formula & symmetry & case & functional & remark & result & experiment \\
\hline
tetragonal MoNbTa & I4mm & - & r2SCAN & - & small-sphere absorption in water over the 400–700 nm range 11 μm²/μm³; small-sphere absorption in water over the 700–1350 nm range 4.3 μm²/μm³ & - \\
monoclinic HfMg$_2$N$_4$Nb & P2/m & - & r2SCAN & - & Hf 5d partial density of states at the Fermi level per eV per Hf atom 0.22; Nb 4d partial density of states at the Fermi level per eV per Nb atom 0.93; N 2p partial density of states at the Fermi level per eV per N atom 0.12 & - \\
Ti2MnNi2Al5 & P4/mbm & - & r2SCAN & - & cell volume per atom 14 Å^3/atom & - \\
monoclinic Al$_2$Ba$_3$P$_4$ & C2/c & calculated at 600 K & r2SCAN+rVV10 & - & cutoff frequency for 50% of the phonon heat transport 33 1/cm; cutoff frequency for 90% of the phonon heat transport 131 1/cm & - \\
Nb5Si4 & P41212 & - & r2SCAN & - & shear modulus 98.9 GPa; tensile modulus 254 GPa; lateral contraction ratio ν 0.28; ρ$_{calc}$ 6.74 g/cc; bulk modulus (K) 195 GPa; universal anisotropy factor A$_U$ 0.10 & - \\
Hf2TiO6 & P42/mnm & - & r2SCAN & - & Fröhlich electron-phonon coupling parameter for holes 3.23; polaron binding energy for holes 285 meV; h⁺ polaron eff. mass 4.2 m_e; mean LO phonon frequency ω$_{LO}$ 84 meV & - \\
orthorhombic BrCr$_2$IS$_2$ & Pmm2 & - & r2SCAN+rVV10 & - & in-plane electron effective mass 0.48 m_e; electron DOS mass m$_{de}$ 2.8 m_e; N$_C$ (300 K) 1.2e+20 cm⁻³; energy separation to the next conduction band of the same spin 0.01 eV; energy separation to the opposite-spin conduction band minimum 1.05 eV; effective mass of a hole (m*$_h$) 1.3 m_e & - \\
trigonal As$_2$Ge$_2$Se$_5$ & P$\bar{3}$m1 & hole transport & HSE06 with spin–orbit coupling & - & Seebeck coefficient (1e+18 cm⁻³ doping, 900 K) 96 μV/K; Seebeck coefficient (1e+19 cm⁻³ doping, 900 K) 415 μV/K; Seebeck coefficient (1e+20 cm⁻³ doping, 900 K) 292 μV/K; Seebeck coefficient (1e+21 cm⁻³ doping, 900 K) 125 μV/K & - \\
C9H14ClNO6 & C2/c & - & r2SCAN+rVV10 & - & cell volume per atom 9 Å^3/atom & - \\
monoclinic Al$_2$Br$_8$Sr & P2/c & - & r2SCAN+rVV10 & - & formation energy -1.6 eV atom⁻¹ & - \\
tetragonal AlGa$_2$InSb$_4$ & I$\bar{4}$ & - & vdW-DF-cx & doubtful: the gap is so narrow that the bands may be crossed or inverted & theoretical minimum vertical band gap 0.131 eV & - \\
monoclinic Br$_9$RbTi$_2$ & P2/c & Se$_{Br}$ center, Wyckoff position 2f (0.5, 0.46, 0.25) & r2SCAN+rVV10 with HSE06 band edges & - & number of unpaired electrons per defect of charge +1 0.00; number of unpaired electrons per defect of charge 0 1; number of unpaired electrons per defect of charge -1 0.00 & - \\
orthorhombic scandium sesquiselenide (Sc$_2$Se$_3$) & Fddd & Sc$_{i}$ center & r2SCAN with HSE06 band edges & further charges may be stable & (+3/+2) charge transition level above the VBM 1.32 eV; (+3/+2) charge transition level below the CBM 0.14 eV; (+2/+1) charge transition level above the VBM 1.40 eV; (+2/+1) charge transition level below the CBM 0.06 eV; (+1/0) charge transition level above the VBM 1.44 eV; donor ionization energy (+1/0) 0.02 eV & - \\
monoclinic indium gallium zinc oxide (InGaZnO$_4$) & P2/m & (Va$_{Zn}$ + Si$_{Ga}$) complex, ordered alloy & HSE06 & the host may rearrange around Si_Ga–v_Zn(+2); a lower state of Si_Ga–v_Zn(+2) may be missing; the host may rearrange around v_Zn(+1); a lower state of v_Zn(+1) may be missing & pairing energy for Fermi level at the valence band maximum (isolated defects minus complex) 0.14 eV & - \\
MgAl2S4 & Pnma & Mg on Al's site, site 4a at 0 0 0, in the growth that favours it most & r2SCAN with HSE06 band edges & further charges may be stable & charge-state 0 formation energy (E$_F$ at the VB maximum) 1.09 eV; charge-state -1 formation energy (E$_F$ at the VB maximum) 1.86 eV & - \\
skutterudite iridium triantimonide & - & - & r2SCAN & - & electron DOS mass m$_{de}$ 0.43 m_e; N$_C$ (300 K) 7e+18 cm⁻³; ΔE to next CB 0.00 eV; effective mass of a hole (m*$_h$) 0.068 m_e; DOS effective mass m*$_{DOS}$ (holes) 0.058 m_e; effective DOS N$_v$ (T = 300 K) 3.5e+17 cm⁻³ & hole mass 0.17 m_e (polycrystal, density-of-states mass from transport data) \\
SrY2Ga2 & P4/mbm & - & r2SCAN & - & bare plasma frequency ω$_{pl}$ 2.22 eV; root-mean-square Fermi velocity 3.18 ×10⁵ m/s; bulk resistivity × electron mean free path 34.6 ×10⁻¹⁶ Ω m²; ω$_p$,min 1.27 eV; maximum plasma energy ħω_p 3.40 eV; ρ$_{0λ}$ along the best axis 16.3 ×10⁻¹⁶ Ω m² & - \\
SiGe & F-43m & Mn migration by the interstitial mechanism, ordered zinc-blende, charge +1, unpaired electrons: 4 & r2SCAN & - & barrier to long-range migration in three dimensions 0.51 eV & - \\
orthorhombic BiS$_4$Y$_6$ & Cmcm & - & r2SCAN & - & formation energy -1.9 eV atom⁻¹ & - \\
orthorhombic AgTe & Pnma & geometry optimized at the r²SCAN+rVV10 level & G0W0@HSE06 & - & theoretical bandgap energy 0.9 eV & band gap 0.73 eV (orthorhombic) \\
cubic BIn$_3$N$_4$ & P$\bar{4}$3m & - & HSE06 & - & lowest zone-center optical phonon frequency (negative if imaginary) 128.2 1/cm & - \\
monoclinic Ag$_2$Au$_2$Sn & C2/c & - & PBEsol & - & formation energy -0.1 eV atom⁻¹ & - \\
cubic La$_2$O$_3$(110) contacted by C49 ZrSi$_2$(021) & - & - & r2SCAN+rVV10 with HSE06 band edges & this method failed a lab check: a barrier's change between two metals on one substrate & electron Schottky barrier 1.54 eV; hole Schottky barrier 3.37 eV & - \\
tetragonal HfS$_8$Si$_2$Ti & I$\bar{4}$m2 & -1.5% uniaxial deformation along [100] & r2SCAN & - & theoretical minimum vertical band gap 1.296 eV & - \\
monoclinic ordered Sn$_{0.25}$Si$_{0.75}$ & Cm & biaxially strained by +1.5% in the (001) plane & HSE06 & - & lowest zone-center optical phonon frequency (negative if imaginary) 65.63 1/cm & - \\
tetragonal Al$_2$Ni$_3$PdTi$_2$ & P$\bar{4}$m2 & +3% [001]/[100] shear strain & PBEsol & - & lowest zone-center optical phonon frequency (negative if imaginary) 77.71 1/cm & - \\
tetragonal HfO$_6$RuSr$_2$ & I4/m & - & PBEsol+U & - & wavenumber of the highest-lying longitudinal polar phonon 730 1/cm & - \\
luzonite-type In$_{0.25}$Ga$_{0.75}$P & - & Ga$_{i}$ center & r2SCAN with HSE06 band edges & further charges may be stable & zero-phonon line (ZPL) for electron capture at q = +2 1.60 eV; structural relaxation energy after a defect of charge +2 captures an electron 0.09 eV; free-to-bound emission peak (radiative electron capture, initial q = +2) 1.51 eV; 300 K emission peak width (FWHM) for capture of a CBM electron by the +2 charge state 0.16 eV & - \\
rhombohedral Ag$_3$LaS$_3$ & R$\bar{3}$ & - & r2SCAN & - & hull distance 37 meV/atom; crystal binding energy relative to isolated atoms 4.02 eV atom⁻¹; ρ$_{calc}$ 5.78 g/cc & - \\
rhombohedral CaLa$_3$Pt$_8$ & R3m & - & r2SCAN & - & average interband ε₂ between 800 and 2500 nm 41 & - \\
tetragonal F$_7$IXe & I4/m & - & r2SCAN+rVV10 & - & hull distance 0.0 meV/atom; crystal binding energy relative to isolated atoms 2.26 eV atom⁻¹; ρ$_{calc}$ 4.38 g/cc; formation energy per atom including spin-orbit coupling -1.403 eV atom⁻¹ & density 4.05 g/cm³ (single crystal, X-ray density, X-ray diffraction) \\
hexagonal titanium monosulphide (TiS) & P$\bar{6}$m2 & - & r2SCAN & - & bare plasma frequency ω$_{pl}$ 1.32 eV; root-mean-square Fermi velocity 2.60 ×10⁵ m/s; bulk resistivity × electron mean free path 86.1 ×10⁻¹⁶ Ω m²; ω$_p$,min 1.27 eV; maximum plasma energy ħω_p 1.41 eV; ρ$_{0λ}$ along the best axis 81.0 ×10⁻¹⁶ Ω m² & - \\